Computed values

Compound; Symmetry; System; Functional; Remark; Result; observed
MgY2Te4; C2/m; -; r²SCAN+rVV10 shifted to the HSE06 gap; -; "theoretical onset–gap separation (E_onset − E_gap) 0.96 eV; direct-transition absorption onset at α = 10 × 10⁴ cm⁻¹ 2.59 eV; α_direct at λ = 589 nm 0.49 per μm; photovoltaic efficiency limit of a 0.5 μm film from direct optical transitions 12.3 %"; -
BaTm2CuO5; Pnma; -; revPBE+D3; -; "unit-cell parameter a 12.032 Å; lattice constant b 5.608 Å; cell length c 7.061 Å"; a = 12.095, b = 5.6, c = 7.06 Å (diffraction, on the paper's own axes)
CoWP2; P6_3/mmc; -; r2SCAN; -; "rms displacement of W along c at 298 K 0.045 Å; rms thermal displacement of W atoms normal to the c axis at 298 K 0.053 Å; rms displacement of Co along c at 298 K 0.057 Å; rms thermal displacement of Co atoms normal to the c axis at 298 K 0.070 Å; rms displacement of P along c at 298 K 0.068 Å; rms thermal displacement of P atoms normal to the c axis at 298 K 0.057 Å"; -
PdY2Si2; C2/m; -; r2SCAN; metallic, and in good metals electrons carry most of the heat; "B/G 1.68; longitudinal sound velocity 5.78 km/s; transverse sound velocity 3.33 km/s; v_m 3.70 km/s; Debye characteristic temperature 405 K; κ_min 0.94 W/mK"; -
Y4CuS2; Cmcm; -; r2SCAN; -; "Im ε_inter at ħω = 0.5 eV 44; Im ε_inter at ħω = 0.75 eV 30; Im ε_inter at ħω = 1 eV 27; Im ε_inter at ħω = 1.25 eV 21; Im ε_inter at ħω = 1.5 eV 15; Im ε_inter at ħω = 2 eV 7.8"; -
In2AgCuNi2; Amm2; -; PBEsol; -; atomic volume 17 A^3/atom; -
Al5Cr2V2; Immm; (001) biaxial strain, ε = +2%; LDA; doubtful; net spin moment 0.2 Bohr magnetons per atom; -
VLiS2; R3m; temperature: 300; r2SCAN; without scattering by spins; "κ_L along the highest-κ direction at 300 K (r2SCAN, BTE) 14.36 W/mK; directionally averaged lattice thermal conductivity κ_l at 300 K for a monoisotopic composition (Peierls–Boltzmann equation, r2SCAN) 10.58 W/mK; r2SCAN phonon thermal conductivity in the a direction at 300 K from Boltzmann transport theory 14.36 W/mK; r2SCAN lattice thermal conductivity κ_L in the b direction at 300 K from the phonon Boltzmann equation 14.36 W/mK; c-axis phonon thermal conductivity κ_ph at T = 300 K (Boltzmann transport equation, r²SCAN meta-GGA) 2.58 W/mK"; -
Sr2GeO4; P2_1/c; vanadium incorporated on the germanium sublattice; HSE06; -; "ZPL position for hole capture by a center of charge 0 3.55 eV; E_rel (h⁺ capture at q = 0) 1.29 eV; average vibrational quantum for hole capture by a center of charge 0 81 meV; lower bound on the Huang–Rhys factor S for hole capture in charge state 0 16.0; classical barrier ΔE_b for non-radiative hole capture in the 0 charge state 0.99 eV; PL peak position for radiative hole capture by the 0 charge state 2.26 eV"; -
Ca2SiGeO6; R-3m; superlattice, 2/2 stacking; PBEsol; -; atomic volume 10 A^3/atom; -
V2NbC; Cmcm; -; r2SCAN; -; "plasma energy ħω_p along a 4.2 eV; Drude plasma frequency along b 3.9 eV; plasma frequency ω_p along c 4.0 eV"; -
SrCs2Br2Cl2; I4/mmm; -; r²SCAN+rVV10; -; "occupation n_5p per Cs atom 6.0; VBM-referenced center of mass of the occupied Cs 5p partial DOS -6.39 eV; occupation n_4p per Br atom 5.8; VBM-referenced center of mass of the occupied Br 4p partial DOS -0.29 eV; occupation n_3p per Cl atom 5.8; VBM-referenced center of mass of the occupied Cl 3p partial DOS -1.58 eV"; -
SnPtMg2; Pbca; ISPIN = 1; r2SCAN; -; ΔH_f -0.6 eV atom⁻¹; -
wurtzite CdS; P6_3mc; -; HSE06; -; "theoretical minimum direct band gap 2.23 eV; theoretical E_g (with SOC) 2.21 eV"; band gap = 2.42 eV
BaCuO2; Cmcm; -; r2SCAN; -; "hull distance 21 meV per atom; cohesive energy E_c 4.75 eV atom⁻¹; ρ_calc 5.97 g/cm3"; -
VCrS3; R-3; -; r2SCAN; -; largest sphere-integrated spin magnetic moment 2.67 μ_B; -